DFT results

Q: What does r2SCAN give for Ir2ZrGe [Cmcm]?
A: The theoretical E<sub>gap</sub> is 0.00 eV.

Q: What does HSE06 give for Cs<sub>2</sub>F<sub>6</sub>NaPb [Fm-3m]?
A: The theoretical E<sub>gap</sub> is 1.27 eV.

Q: What does HSE06 give for AlSe<sub>4</sub>SrY [P2<sub>1</sub>/m]?
A: The theoretical E<sub>gap</sub> is 2.04 eV.

Task: estimate the HSE06 result for CrRh<sub>2</sub>Te<sub>4</sub> [C2/m].
Answer: theoretical E<sub>gap</sub> 0.00 eV

Task: estimate the HSE06 result for MgAuF6 [R-3].
Answer: theoretical E<sub>gap</sub> 2.47 eV

Q: What does r2SCAN+U give for Ni<sub>3</sub>O<sub>5</sub>Zr [Pc]?
A: The theoretical E<sub>gap</sub> is 3.49 eV.

Task: estimate the HISS result for sodium aluminate (NaAlO<sub>2</sub>) [I-42d].
Answer: theoretical E<sub>gap</sub> 6.94 eV

Q: What does HSE06 give for Br<sub>6</sub>Fe<sub>2</sub>I<sub>2</sub>Li [P-1]?
A: The theoretical E<sub>gap</sub> is 1.13 eV.

Task: estimate the HSE06 result for Ba<sub>2</sub>Be<sub>2</sub>P<sub>4</sub>U [C2/m].
Answer: theoretical E<sub>gap</sub> 0.00 eV

Task: estimate the r2SCAN result for Co<sub>4</sub>Ga<sub>3</sub>Sc<sub>2</sub> [Cmce].
Answer: theoretical E<sub>gap</sub> 0.00 eV

Q: What does HSEsol give for C40 titanium disilicide [P6<sub>2</sub>22] (+1.5% strain along [1-100], no Poisson relaxation)?
A: The theoretical E<sub>gap</sub> is 0.00 eV.
Experiment gives unstrained TiSi2 (Fddd) a band gap of 0 eV (a metal, no gap).

Task: estimate the SG4 result for NbS<sub>8</sub>SnWZr [P-1].
Answer: theoretical E<sub>gap</sub> 0.00 eV

Q: What does HSE06 give for InGa4P3As2 [I-4m2]?
A: The theoretical E<sub>gap</sub> is 1.64 eV.

Task: estimate the HSE06 result for Cu3NiSe4 [P-43m].
Answer: theoretical E<sub>gap</sub> 0.00 eV

Task: estimate the r2SCAN result for Ba2SrAlGe2 [Ibam].
Answer: theoretical E<sub>gap</sub> 0.00 eV

Task: estimate the r2SCANh result for Sn2Ge3Se2Te3 [Imm2] (+3% uniaxial strain along [001]).
Answer: theoretical E<sub>gap</sub> 0.38 eV

Q: What does HSE06 give for GaIn<sub>5</sub>Sb<sub>6</sub> [C222]?
A: The theoretical E<sub>gap</sub> is 0.27 eV.

Task: estimate the evGW0@r2SCAN result for Br<sub>2</sub>CsIn [C2/c].
Answer: theoretical E<sub>gap</sub> 4.24 eV

Q: What does vdW-DF-cx give for spinel magnesium chromite?
A: The theoretical E<sub>gap</sub> is 1.71 eV.
In the lab, MgCr2O4 (Fd-3m) shows a band gap of 3.47 eV (nanostructure, UV-vis absorbance).

Q: What does HSE06 give for C<sub>16</sub>H<sub>14</sub>CdO<sub>7</sub> [P-1]?
A: The theoretical E<sub>gap</sub> is 3.69 eV.

Task: estimate the HSE06 result for C<sub>13</sub>H<sub>12</sub>CrO<sub>5</sub> [P-1].
Answer: theoretical E<sub>gap</sub> 4.19 eV

Task: estimate the HSE06 result for K<sub>3</sub>Np<sub>2</sub>O<sub>9</sub>Pa [P-3m1].
Answer: theoretical E<sub>gap</sub> 2.93 eV

Q: What does HSE06 give for silica (SiO<sub>2</sub>) [C2/m]?
A: The theoretical E<sub>gap</sub> is 7.30 eV.
Measurements on SiO2 (amorphous) find a band gap of 8.9 eV (approximate).

Task: estimate the HSE06 result for La9Gd3OCl34 [Pm].
Answer: theoretical E<sub>gap</sub> 5.39 eV

Task: estimate the HSE06 result for manganese disulfide (MnS<sub>2</sub>) [P6<sub>3</sub>mc] (-3.6% (0001) biaxial strain, out-of-plane dimension fixed).
Answer: theoretical E<sub>gap</sub> 0.00 eV
Measurements on unstrained MnS2 (Pa-3) find a band gap of 2.0 eV (approximate value quoted from Zhou et al.).

Task: estimate the DD-r2SCANH result for ordered As<sub>2</sub>Te<sub>1.5</sub>S<sub>1.5</sub> [Cm].
Answer: theoretical E<sub>gap</sub> 1.05 eV

Q: What does HSE06 give for Au<sub>8</sub>CrIn<sub>2</sub> [Immm]?
A: The theoretical E<sub>gap</sub> is 0.00 eV.

Task: estimate the HSE06 result for CuNbO<sub>8</sub>P<sub>2</sub> [P2<sub>1</sub>/m].
Answer: theoretical E<sub>gap</sub> 1.19 eV

Task: estimate the HSE06 result for HfSeTe [C2/m].
Answer: theoretical E<sub>gap</sub> 0.34 eV

Task: estimate the r2SCAN+rVV10 result for Bi<sub>2</sub>Nd<sub>3</sub>Se [P-3m1] (remark: 4f levels left out).
Answer: theoretical E<sub>gap</sub> 0.00 eV

Task: estimate the HSE06 result for MgCrV(PO4)2F2 [P-1].
Answer: theoretical E<sub>gap</sub> 3.28 eV

Q: What does HSE06 give for a random substitutional alloy of Ca0.754Ba0.246O [No. 225]?
A: The theoretical E<sub>gap</sub> is 4.24 eV.